DFT results

Experimentally, CoSbS (Pmn21) has a volume of 17.15 Å³/atom (diffraction). r2SCAN gives cobalt antimony sulfide (CoSbS) [P213, No. 198] a volume of 16.5 Å³/atom.